DFT results

weberite-type Ho3TaO7 | HSE (remark: 4f levels left out) | theoretical band gap: 5.11 eV
Ba3ErRu2O9 (P6_3/mmc, hexagonal) | HSE (remark: 4f levels left out) | theoretical band gap: 1.59 eV
Ca3UAs4 (I4/mmm) | HSE | theoretical band gap: 1.03 eV
RbNaPtS2 (Cmc2_1, orthorhombic) | HSE | theoretical band gap: 2.31 eV
BeZnSe2 (P-4m2, tetragonal) | DD-r2SCANH | theoretical band gap: 3.94 eV
Ba6CmO8 (Fm-3m, cubic) | HSE | theoretical band gap: 1.40 eV
ZnSb2O6 (P4_2/mnm, tetragonal) | DD-r2SCANH with spin-orbit coupling | theoretical band gap: 3.83 eV [expt.: band gap 3.31 eV (single crystal, 295 K, UV-vis absorption edge)]
K3PrTb2Te6 (C2/m, monoclinic) | HSE (remark: 4f levels left out) | theoretical band gap: 1.88 eV
LaSmRh4Si4 (Cmmm, orthorhombic), -0.5% equibiaxial strain in (010) | HSE (remark: doubtful) | theoretical band gap: 0.00 eV
Lu2TeSeH2 (P-6m2, hexagonal), 1:1 superlattice | HISS | theoretical band gap: 2.55 eV
AgFeBr4 (P-42c, tetragonal) | HSE | theoretical band gap: 2.53 eV
ordered CdSe0.375Te0.625 (P3m1, trigonal) | HSE | theoretical band gap: 1.10 eV